Simulation summary

| Compound | Space group | Case | Functional | Result | lab value |
|---|---|---|---|---|---|
| alpha-AlH3 | - | at 6 GPa | DFT (PBEsol) | stiffness matrix element C33 158.7 GPa; stiffness matrix element C44 71.46 GPa; ν_H 0.151; aggregate compressional wave velocity V_P 9.108 km s⁻¹; polycrystalline transverse sound velocity 5.839 km s⁻¹; Debye temperature Θ_D from the average sound velocity 993.5 K | - |
| Mg2AsH | P4/mmm, no. 123 | - | DFT (PBEsol) | stiffness matrix element C33 156.2 GPa; stiffness matrix element C44 26.15 GPa; ν_H 0.229; aggregate compressional wave velocity V_P 6.004 km s⁻¹; polycrystalline transverse sound velocity 3.558 km s⁻¹; Debye temperature Θ_D from the average sound velocity 464.7 K | - |
| AlInN2 | R-3m, no. 166 | on the lattice of ScAlN2 | DFT (PBEsol) | stiffness matrix element C33 554.6 GPa; stiffness matrix element C44 166.3 GPa; ν_H 0.254; aggregate compressional wave velocity V_P 8.381 km s⁻¹; polycrystalline transverse sound velocity 4.813 km s⁻¹; Debye temperature Θ_D from the average sound velocity 744.8 K | - |
| layered LiRhO2 | R-3m | - | DFT (PBEsol) | stiffness matrix element C33 162.6 GPa; stiffness matrix element C44 35.33 GPa; ν_H 0.328; aggregate compressional wave velocity V_P 5.616 km s⁻¹; polycrystalline transverse sound velocity 2.844 km s⁻¹; Debye temperature Θ_D from the average sound velocity 450.8 K | - |
| α-quartz BeF2 | P3121 | - | DFT (PBEsol) | stiffness matrix element C33 51.69 GPa; stiffness matrix element C44 29.05 GPa; aggregate compressional wave velocity V_P 4.494 km s⁻¹; polycrystalline transverse sound velocity 3.042 km s⁻¹; Debye temperature Θ_D from the average sound velocity 441.0 K | BeF2 (amorphous): Debye temperature 390 K (low-temperature limit) |
| AlBN2 | R3m, no. 160 | - | DFT (PBEsol) | stiffness matrix element C33 673.4 GPa; stiffness matrix element C44 120.2 GPa; ν_H 0.264; Vickers hardness (empirical model) 21.37 GPa; aggregate compressional wave velocity V_P 11.51 km s⁻¹; polycrystalline transverse sound velocity 6.517 km s⁻¹ | - |
| hcp Hf | P63/mmc | - | DFT (PBEsol) | stiffness matrix element C33 205.7 GPa; stiffness matrix element C44 51.33 GPa; ν_H 0.292; aggregate compressional wave velocity V_P 3.707 km s⁻¹; polycrystalline transverse sound velocity 2.010 km s⁻¹; Debye temperature Θ_D from the average sound velocity 240.0 K | C33 200.8 GPa (hcp, single crystal, 173 K, contains 4.1 mass% Zr), C44 55.7 GPa (hcp, 298 K), Poisson's ratio 0.26 (hcp), longitudinal speed of sound 3671 m/s, or 3.671 km/s, transverse speed of sound 2000 m/s (hcp), Debye temperature 252 K (hex) |
| defect chalcopyrite Ga2ZnTe4 | - | - | DFT (PBEsol) | stiffness matrix element C33 55.10 GPa; stiffness matrix element C44 29.07 GPa; ν_H 0.244; aggregate compressional wave velocity V_P 3.331 km s⁻¹; polycrystalline transverse sound velocity 1.939 km s⁻¹; Debye temperature Θ_D from the average sound velocity 207.1 K | - |
| delafossite CuScO2 | R-3m | - | DFT (PBEsol) | stiffness matrix element C33 392.2 GPa; stiffness matrix element C44 18.77 GPa; ν_H 0.359; aggregate compressional wave velocity V_P 6.740 km s⁻¹; polycrystalline transverse sound velocity 3.162 km s⁻¹; Debye temperature Θ_D from the average sound velocity 455.3 K | - |
| wurtzite ZnSe | P63mc | - | DFT (PBEsol) | stiffness matrix element C33 124.4 GPa; stiffness matrix element C44 23.31 GPa; ν_H 0.313; aggregate compressional wave velocity V_P 4.373 km s⁻¹; polycrystalline transverse sound velocity 2.283 km s⁻¹; Debye temperature Θ_D from the average sound velocity 270.0 K | ZnSe (F-43m): longitudinal speed of sound 4.27 km/s (298 K), transverse speed of sound 2.46 km/s; ZnSe (cubic, F-43m): Debye temperature 273 K (300 K); ZnSe (sphalerite, F-43m): Poisson's ratio 0.28 (CVD material) |
| AlB2-type TiB2 | P6/mmm | at 2.5 GPa | DFT (PBEsol) | stiffness matrix element C33 488.4 GPa; stiffness matrix element C44 284.3 GPa; ν_H 0.123; aggregate compressional wave velocity V_P 11.79 km s⁻¹; polycrystalline transverse sound velocity 7.733 km s⁻¹; Debye temperature Θ_D from the average sound velocity 1245 K | TiB2 (P6/mmm) at ambient pressure: Poisson's ratio 0.11 (298 K), longitudinal speed of sound 11.4 km/s (polycrystal, 293 K, evaluation of measured elastic moduli), transverse speed of sound 7.53 km/s (polycrystal, 293 K, evaluation of measured elastic moduli), Debye temperature 807 K (calorimetric, low temperature, acoustic modes only convention, low-temperature heat capacity); TiB2 (hexagonal, P6/mmm) at ambient pressure: C33 440 GPa (single crystal, 298 K), C44 250 GPa (single crystal, 298 K) |
| AlGaN2 | P3m1, no. 156 | - | DFT (PBEsol) | stiffness matrix element C33 380.7 GPa; stiffness matrix element C44 97.25 GPa; ν_H 0.259; Vickers hardness (empirical model) 16.98 GPa; aggregate compressional wave velocity V_P 8.539 km s⁻¹; polycrystalline transverse sound velocity 4.871 km s⁻¹ | - |
| α-MoB2 | - | - | DFT (PBEsol) | stiffness matrix element C33 430.5 GPa; stiffness matrix element C44 153.6 GPa; highest Γ-point phonon frequency of the simulation cell 870.4 cm⁻¹; ν_H 0.271; aggregate compressional wave velocity V_P 8.562 km s⁻¹; polycrystalline transverse sound velocity 4.798 km s⁻¹ | - |
| wurtzite SiC | - | started as wurtzite | GFN1-xTB (tight binding) | stiffness matrix element C33 469.4 GPa; stiffness matrix element C44 107.4 GPa; ν_H 0.231; Vickers hardness (empirical model) 20.07 GPa; aggregate compressional wave velocity V_P 11.37 km s⁻¹; polycrystalline transverse sound velocity 6.721 km s⁻¹ | SiC (6H, P63mc): Vickers hardness 25 GPa (approximate value, substrate in annealed joint); SiC (phase not stated): Poisson's ratio 0.17 (ceramic grade SiC-1), longitudinal speed of sound 12.5 km/s (macroscopically isotropic), transverse speed of sound 7485 m/s (ceramic) |
| MoCaO4 | I4_1/amd, no. 141 | - | DFT (PBEsol) | stiffness matrix element C33 153.5 GPa; stiffness matrix element C44 23.50 GPa; ν_H 0.342; aggregate compressional wave velocity V_P 5.530 km s⁻¹; polycrystalline transverse sound velocity 2.713 km s⁻¹; Debye temperature Θ_D from the average sound velocity 369.7 K | MoCaO4 (I41/a): Poisson's ratio 0.29, longitudinal speed of sound 5.634 km/s (293 K, Hill average from single-crystal elastic constants), Debye temperature 432.8 K (298 K, from elastic constants, Hill average from single-crystal elastic constants, ultrasonic pulse); MoCaO4 (tetragonal, I41/a): transverse speed of sound 3.066 km/s (single crystal, 298 K, Hill average of single-crystal constants, adiabatic, ultrasonic pulse) |
| AlScN2 | R-3m, no. 166 | - | DFT (PBEsol) | stiffness matrix element C33 509.6 GPa; stiffness matrix element C44 143.6 GPa; ν_H 0.220; aggregate compressional wave velocity V_P 10.24 km s⁻¹; polycrystalline transverse sound velocity 6.136 km s⁻¹; Debye temperature Θ_D from the average sound velocity 946.4 K | - |
| ZrWTi2Si4 | I-4m2 | - | DFT (PBEsol) | stiffness matrix element C33 338.1 GPa; stiffness matrix element C44 6.41 GPa; ν_H 0.382 | - |
| GaInScN3 | P3m1, no. 156 | +1.5% biaxial strain in the (0001) plane | DFT (PBEsol) | stiffness matrix element C33 366.8 GPa; stiffness matrix element C44 90.40 GPa; strain energy per atom 6.567 meV atom⁻¹; ν_H 0.285; aggregate compressional wave velocity V_P 6.778 km s⁻¹; polycrystalline transverse sound velocity 3.714 km s⁻¹ | - |
| WMo3N4 | P-6m2 | - | r2SCAN meta-GGA | stiffness matrix element C33 768.0 GPa; stiffness matrix element C44 236.9 GPa; ν_H 0.238; aggregate compressional wave velocity V_P 7.938 km s⁻¹; polycrystalline transverse sound velocity 4.654 km s⁻¹; Debye temperature Θ_D from the average sound velocity 712.2 K | - |
| InNaF4 | R-3m, no. 166 | - | DFT (PBE) | stiffness matrix element C33 79.59 GPa; stiffness matrix element C44 30.19 GPa; ν_H 0.329; aggregate compressional wave velocity V_P 4.558 km s⁻¹; polycrystalline transverse sound velocity 2.303 km s⁻¹; Debye temperature Θ_D from the average sound velocity 323.7 K | - |
| YRbS2 | R-3m, no. 166 | - | DFT (PBEsol) | stiffness matrix element C33 83.37 GPa; stiffness matrix element C44 28.24 GPa; ν_H 0.243; aggregate compressional wave velocity V_P 4.760 km s⁻¹; polycrystalline transverse sound velocity 2.774 km s⁻¹; Debye temperature Θ_D from the average sound velocity 307.6 K | - |
| WSiC2 | P3m1, no. 156 | - | DFT (PBEsol) | stiffness matrix element C33 512.5 GPa; stiffness matrix element C44 50.39 GPa; ν_H 0.327; aggregate compressional wave velocity V_P 6.534 km s⁻¹; polycrystalline transverse sound velocity 3.311 km s⁻¹; Debye temperature Θ_D from the average sound velocity 490.1 K | - |
| Mg3ZnO4 | I4/mmm | +2.4% biaxial strain in the (001) plane | DFT (PBEsol) | stiffness matrix element C33 308.9 GPa; stiffness matrix element C44 126.8 GPa; strain energy per atom 8.622 meV atom⁻¹; ⟨σ_∥⟩ (tension positive) 6.234 GPa; ν_H 0.221; aggregate compressional wave velocity V_P 7.991 km s⁻¹ | - |
| wurtzite ZnS | P6_3mc, no. 186 | - | DFT (PBE) | stiffness matrix element C33 137.0 GPa; stiffness matrix element C44 27.54 GPa | C33 140 GPa (single crystal, ultrasonic), C44 28.6 GPa |